First-principles data

| crystal | symmetry | method | result | observed |
|---|---|---|---|---|
| Ti4Rh5Cu | P4/mmm | r²SCAN | energy above hull 32 meV/atom; cohesive energy 5.72 eV/atom; states at Fermi level 0.69 per eV per atom; unenhanced Sommerfeld coefficient 16.2 mJ/(mol K²); density 8.92 g/cm³ | - |
| Pt7SnGe2 | I4/mmm | r²SCAN | energy above hull 18 meV/atom; cohesive energy 5.48 eV/atom; states at Fermi level 0.33 per eV per atom; unenhanced Sommerfeld coefficient 7.8 mJ/(mol K²); density 16.46 g/cm³; formation energy with spin-orbit coupling -0.359 eV/atom | - |
| W2MoCrN4 | P-6m2 | PBEsol+DMFT | electronic heat capacity coefficient γ 15.320 mJ/(mol K²) | - |
| Ag4SeS | Imma | r²SCAN | energy above hull 48 meV/atom; cohesive energy 2.91 eV/atom; states at Fermi level 0.02 per eV per atom; unenhanced Sommerfeld coefficient 0.30 mJ/(mol K²); density 7.24 g/cm³ | Ag4SeS (aguilarite, P21/c): density 7.586 g/cm³ (specific gravity of mineral) |
| HgSnAs2 | I-42d | r2SCAN+rVV10 | energy above hull 18 meV/atom; cohesive energy 2.62 eV/atom; states at Fermi level 0.005 per eV per atom; unenhanced Sommerfeld coefficient 0.048 mJ/(mol K²); density 6.93 g/cm³; formation energy with spin-orbit coupling -0.050 eV/atom | - |
| Ba6AuIn | R-3 | r²SCAN | energy above hull 89 meV/atom; cohesive energy 2.56 eV/atom; states at Fermi level 0.90 per eV per atom; unenhanced Sommerfeld coefficient 17.04 mJ/(mol K²); density 4.07 g/cm³; formation energy with spin-orbit coupling -0.305 eV/atom | - |
| orthorhombic platinum monogermanide | - | r2SCAN with the coupling to phonons | Sommerfeld coefficient γ in r2SCAN 1.51 mJ/(mol K²) | Sommerfeld coefficient 1.39 mJ/(mol K²) (below 6 K, from the heat capacity, on a polycrystal) |
| Rb3TaO8 | I-42m | GGA-PBEsol | lowest optical phonon at the zone centre (negative if imaginary) 31.84 cm⁻¹; mean linear thermal expansion coefficient at 300 K 37.26 10⁻⁶/K; mean Grüneisen parameter at 300 K 1.704; heat capacity at constant pressure at 300 K 254.6 J/(mol K); entropy at 298.15 K 347.9 J/(mol K) | - |
| NbRuAs | F-43m | r²SCAN | lowest optical phonon at the zone centre (negative if imaginary) 200.9 cm⁻¹; mean linear thermal expansion coefficient at 300 K 5.871 10⁻⁶/K; mean Grüneisen parameter at 300 K 1.595; heat capacity at constant pressure at 300 K 69.69 J/(mol K); entropy at 298.15 K 85.11 J/(mol K) | - |
| Mg2CuZn | Cmcm | r²SCAN | energy above hull 66 meV/atom; cohesive energy 2.29 eV/atom; states at Fermi level 0.23 per eV per atom; unenhanced Sommerfeld coefficient 2.20 mJ/(mol K²); density 4.43 g/cm³ | - |
| cubic perovskite BaNbO3 | - | PBEsol+DMFT | electronic heat capacity coefficient γ 4.485 mJ/(mol K²) | - |
| CaMnCoSi2 | I-4m2 | r²SCAN | energy above hull 45 meV/atom; cohesive energy 4.35 eV/atom; states at Fermi level 0.32 per eV per atom; unenhanced Sommerfeld coefficient 3.75 mJ/(mol K²); density 4.41 g/cm³ | - |